Simulation summary

Task: estimate the PBEsol+DMFT at 600 K with a fixed double counting, paramagnetic result for Nb4V2Si5 [No. 72].
Answer: energy gap from paramagnetic DMFT 0.0 eV, DMFT mass enhancement 1/Z 1.16, DMFT Sommerfeld coefficient per mole of formula units 19.1 mJ/(mol K²), instantaneous on-site magnetic moment m_inst (DMFT) 1.84 Bohr magnetons and long-time local moment from DMFT 0.20 Bohr magnetons

As measured, KSi2BO6 (P212121) has a refractive index of 1.564 (at 589 nm, greatest principal value, immersion) and a refractive index of 1.561 (at 589 nm, least principal value, immersion).
Q: What does r2SCAN give for KSi2BO6 [No. 19]?
A: The refractive index for polarisation parallel to the a-axis is 1.566, the nb is 1.565 and the n (E ∥ c) is 1.566.

Task: estimate the r2SCAN result for Ca2MgRh2Sn3 [No. 8].
Answer: principal component of the electric field gradient at the magnesium site 1.49 ×10²¹ V/m², magnesium electric field gradient (EFG) asymmetry parameter 0.28, modulus of the magnesium nuclear quadrupole coupling e²Qq/h 7.16 MHz and highest Mg NQR frequency 2.12 MHz

Q: What does r2SCAN + SOC give for MgTiCo4 [No. 216]?
A: The titanium orbital moment m_orb for S ∥ a is -0.024 Bohr magnetons and the cobalt orbital moment m_orb for S ∥ a is 0.074 Bohr magnetons.